crystal & space group & case & experiment & theory & remark & formation enthalpy [eV per atom] \\
\hline
Ti4MoRu3 & P4/mmm & - & - & WC & doubtful: it includes the strain energy of another functional's geometry & -0.61 \\
Ir$_{2}$SrBaSi$_{2}$ & #99 & - & - & r2SCAN+rVV10 & - & -0.81 \\
UCuI$_{6}$ & #5 & - & - & r2SCAN+rVV10 & - & -0.74 \\
CdCa$_{2}$I$_{6}$ & #162 & freestanding sheet, 1 monolayer & - & rVV10 & - & -1.54 \\
Cu3AsS3Se & Aem2 & - & - & vdW-DF2 & doubtful: it includes the strain energy of another functional's geometry & -0.21 \\
HfMo2 & Fd-3m & - & formation enthalpy -19.2 kJ/mol, or -0.06633 eV/atom (powder, high-temperature direct synthesis calorimetry) & HSE06 & - & -0.14 \\
GaCs$_{3}$O$_{3}$ & #14 & - & - & r²SCAN & - & -1.71 \\
SnPb2STe2 & P-3m1 & - & - & PET-OMat-S (machine-learned potential) & - & -0.41 \\
GaB$_{5}$N$_{3}$P$_{3}$ & #8 & - & - & PET-OMAD-S (machine-learned potential) & - & -0.29 \\
VAl$_{2}$O$_{4}$ & #91 & - & - & HSE06 & - & -2.96 \\
CdIn2SiO6 & R3 & R3 order with 38% unlike pairs & - & HSE06 & - & -1.77 \\
Al$_{3}$Ir$_{2}$Mg & #123 & - & - & r²SCAN & - & -0.66 \\
Pd$_{3}$HfSc$_{2}$Ge$_{3}$ & #38 & - & - & rev-vdW-DF2 & doubtful: it includes the strain energy of another functional's geometry & -0.85 \\
V$_{6}$Ta$_{2}$La$_{3}$SrNa$_{4}$O$_{24}$ & #1 & - & - & r²SCAN & - & -2.98 \\
Zr$_{4}$AsP$_{3}$Te$_{2}$Se$_{2}$ & #1 & - & - & r²SCAN & - & -1.12 \\
Tl2Hg3Te4 & C2/c & - & - & r2SCAN+rVV10 & - & -0.24 \\
LaYRhGa & Amm2 & - & - & r²SCAN & - & -0.74 \\
Ga$_{4}$ZnLa & #63 & - & - & r²SCAN & - & -0.39 \\
Gd$_{3}$ONS$_{2}$ & #12 & - & - & r²SCAN & - & -2.61 \\
Ba$_{6}$PTe$_{2}$I$_{3}$ & #12 & - & - & r2SCAN+rVV10 & - & -1.83 \\
Cr2FeB2 & Immm & - & - & r²SCAN & - & -0.24 \\
LaGaTe2 & R-3m & - & - & r2SCAN+rVV10 & - & -1.13 \\
CrAgBaTe$_{3}$ & #11 & FM ordering & - & MS1 & doubtful: it includes the strain energy of another functional's geometry & -0.81 \\
InPd2SbBi & C2/m & - & - & r2SCAN+SOC & doubtful: it includes the strain energy of another functional's geometry & -0.33 \\
VAu$_{5}$O$_{4}$ & #13 & non-spin-polarized & - & r2SCAN+U & - & -0.81 \\
ordered Zr$_{0.8}$Ti$_{0.2}$N & #166 & - & - & r²SCAN & - & -1.96 \\
AlRe$_{2}$V$_{2}$W & #6 & SL with (m, n) = (2, 2) & - & MACE-MPA-0 (machine-learned potential) & - & 0.02 \\
ScBaLiSe$_{3}$ & #63 & - & - & r²SCAN & - & -2.01 \\
ZnMn$_{2}$Ba$_{2}$As$_{2}$Te$_{2}$ & #115 & - & - & r2SCAN+rVV10 & - & -1.09 \\
C10H8Br2CdN2 & Pban & - & - & r2SCAN+rVV10 & - & -0.14 \\
Sn$_{2}$LaO$_{6}$ & #121 & - & - & SCAN & doubtful: it includes the strain energy of another functional's geometry & -2.07 \\
Pb3S2BrCl & Cm & - & - & AM05 & doubtful: it includes the strain energy of another functional's geometry & -0.72 \\